N$_\text{Se}$ in Cu$_{2}$Se$_{3}$Ti in C2/m (Wyckoff position 4i (0.09, 0, 0.84), at the chemical potential limit that most favours the defect) was studied in r2SCAN with HSE06 band edges, where its charge-state 0 formation energy (E$_{F}$ at the VB maximum) equals 2.08 eV and its charge-state -1 formation energy (E$_{F}$ at the VB maximum) equals 2.10 eV.
Br$_{6}$NaTl$_{2}$V in R$\bar{3}$ was studied in r2SCAN+U+rVV10, where its hole eff. mass (ab plane) equals 2.6 m0 and its m$_{h}$* along c equals 8.4 m0.
B$_{2}$BeMn$_{5}$ (213) in I4/mcm was studied in r2SCAN, where its surface energy σ equals 2.44 J/m2.
Within r2SCAN, Nd$_{4}$O$_{4}$Se$_{3}$ in Amm2 is found to have a mean onsite force constant of the neodymium atoms of 198 N/m, a mean onsite force constant of the oxygen atoms of 157 N/m and a mean onsite force constant of the selenium atoms of 87 N/m.
Sb-121 Mossbauer data on ordered Cs$_{1.5}$Rb$_{0.5}$AgSb in Pm was studied in r2SCAN+rVV10, where its mean IS (vs. InSb) equals 1.00 mm/s.
Ti2Co3Ni2Al3 in P4mm was studied in PBEsol+DMFT, where its max. long-lived d moment (PM state) equals 0.315 μB, its largest unscreened (instantaneous) d-shell local moment equals 1.629 μB and its quasiparticle mass enhancement factor m*/m$_{b}$ equals 1.375.
Within r2SCAN+rVV10 with HSE06 band edges, Cd$_\text{i}$ in BeCdTe$_{2}$ in I$\bar{4}$2d (growth conditions most conducive to defect formation) is found to have a formation energy ΔE$_{f}$ with the Fermi level at the center of the bandgap of 2.86 eV.
AuBaMg$_{11}$ in C2/m was studied in r2SCAN, where its ΔE$_{f}$ equals -0.15 eV per atom.
Within r2SCAN+rVV10, Pu$_{2}$Rb$_{3}$Se$_{6}$U in C2/m is found to have an effective density of states for holes at room temperature of 5.4e+20 cm^-3, an energy separation to the next valence band of the same spin of 0.00 eV and an absolute energy difference between the majority- and minority-spin VBMs of 1.98 eV.
Within PBEsol, BeCdS$_{4}$Zn$_{2}$ in I$\bar{4}$2m is found to have a static dielectric constant ε$_{0}$ of 9.1.
Ag$_{3}$Cl$_{6}$La in R$\bar{3}$ was studied in r2SCAN+SOC, where its valence-band spin splitting equals 0.00 meV, its valence-band linear Rashba/Dresselhaus spin-splitting coefficient equals 0.00 eV Å, its spin splitting of the conduction band equals 0.00 meV and its SOC-induced spin-splitting parameter α (conduction band) equals 0.00 eV Å.
O$_{4}$VZn$_{2}$ in P4$_{1}$22 was studied in r2SCAN+U, where its net magnetic moment μ equals 0.00 μB/atom.
Mg$_\text{La}$ in C-type lanthanum oxide (8a site (0, 0, 0), most favorable growth conditions for the defect) was studied in r2SCAN with HSE06 band edges, where its formation energy ΔE$_{f}$ with the Fermi level at the center of the bandgap equals 1.72 eV.
Within r2SCAN, InLa$_{2}$Pd$_{3}$Zn$_{4}$ in P$\bar{4}$m2 is found to have a V$_{zz}$(La) of 3.51 ×10²¹ V/m², an asymmetry parameter of the electric field gradient at La of 0.04, a magnitude of the La quadrupole coupling constant of 17.5 MHz, a frequency of the uppermost La NQR line of 3.74 MHz, a V$_{zz}$(In) of -7.72 ×10²¹ V/m² and an asymmetry parameter of the electric field gradient at In of 0.00.
TaMnTe4 in P2/m was studied in rVV10, where its lowest ω$_{opt}$(Γ) (< 0 if imaginary) equals 44.34 cm-1.
β-Si3N4 in P63/m (+1.12% shear strain between [0001] and [1-100]) was studied in DD-RSH-CAM, where its calculated lowest direct band-gap energy E$_{dir}$ equals 7.231 eV. As measured, unstrained Si3N4 (Fd-3m) has a band gap of 4.85 eV (powder, soft X-ray emission and absorption).
Within r2SCAN, Al$_{4}$C$_{4}$Si (101) in Pnma is found to have a surface energy σ of 2.09 J/m2.
Ga3BP3Sb in Amm2 was studied in PET-OMat-S (machine-learned potential), where its maximum zone-centre phonon frequency ω$_{max}$ of the modelled cell equals 597.2 cm-1.
Within r2SCAN, SSb$_{3}$Sc$_{5}$ in P6$_{3}$/mcm (remark: without LO-TO splitting) is found to have a highest-frequency Γ mode without LO–TO splitting of 378 cm-1.
Within r2SCAN+rVV10, BaSrPtGa in R3m is found to have a N_5d(E$_{F}$) of Ba in states/(eV·Ba atom) of 1.10, a N_4d(E$_{F}$) of Sr in states/(eV·Sr atom) of 0.80, a N_5d(E$_{F}$) of Pt in states/(eV·Pt atom) of 0.38, a N_4s(E$_{F}$) of Ga in states/(eV·Ga atom) of 0.072 and a N_4p(E$_{F}$) of Ga in states/(eV·Ga atom) of 1.18.
Within r2SCAN, CuInNi$_{2}$ in Pmmn is found to have a NN Ni–Cu separation of 2.50 Å and a NN Ni–In separation of 2.60 Å.
Cu$_{3}$LaZn$_{2}$ in Cmcm was studied in r2SCAN, where its bulk elastic modulus equals 87 GPa.
In$_{5}$La in P4/mmm was studied in Meep, on r2SCAN, where its wire grid polarizer contrast ratio at 248 nm equals 18.2 dB and its wire-grid transmittance T at λ = 248 nm equals 49 %.
Within PET-MAD-S 1.6+D3(BJ) (machine-learned potential), ordered AgSn$_{0.5}$Ge$_{0.5}$Br$_{3}$ in R3 (-4.5% [0001] uniaxial strain) is found to have a lowest ω$_{opt}$(Γ) (< 0 if imaginary) of 24.51 cm-1.
AgCl$_{5}$CsPu in C2/c was studied in HSE06, where its calculated smallest valence-to-conduction band separation at the same k-point equals 3.50 eV.
LiZnGaF6 in P42nm was studied in r2SCAN, where its average QTAIM charge of Li equals 0.92 e, its average QTAIM charge of Zn equals 1.54 e, its average QTAIM charge of Ga equals 2.21 e and its average QTAIM charge of F equals -0.78 e.
cubic HfO$_{2}$(111) with an YPO$_{4}$(100) overlayer was studied in r2SCAN+rVV10, where its work of separation W$_{sep}$ equals 1.48 J/m2, its shortest interatomic distance across the interface equals 2.12 Å and its interfacial dipole energy equals 0.324 eV.
Within HISS, AsB$_{2}$P in I$\bar{4}$2d (uniaxially strained by -4.5% along [110], zero transverse strain) is found to have a calculated lowest direct band-gap energy E$_{dir}$ of 1.776 eV.
Bi$_{2}$CuO$_{6}$Ru in R3 was studied in r2SCAN (remark: not the ground state; doubtful: this method may have relaxed the cell to another structure than the given one), where its lowest ω$_{opt}$(Γ) (< 0 if imaginary) equals 84.62 cm-1.
Sr3PaV2O9 in P1 was studied in r2SCAN+U, where its net magnetic moment μ equals 0.20 μB/atom.
Within r2SCAN, V (vanadium) in Fddd is found to have a N_3d(E$_{F}$) of V in states/(eV·V atom) of 1.07.
Within r2SCAN, AsNbSi in P4/nmm (remark: metallic, and in good metals electrons carry most of the heat) is found to have an electronic part of the thermal conductivity at room temperature derived from the electrical resistivity via the W–F law of 18 W m-1 K-1, a bulk/shear modulus ratio of 1.55, a v$_{l}$ of 6.67 km/s, a shear sound velocity of 3.93 km/s, a mean sound speed of 4.35 km/s, a Debye temperature of 512 K and a minimum lattice thermal conductivity of 1.3 W m-1 K-1.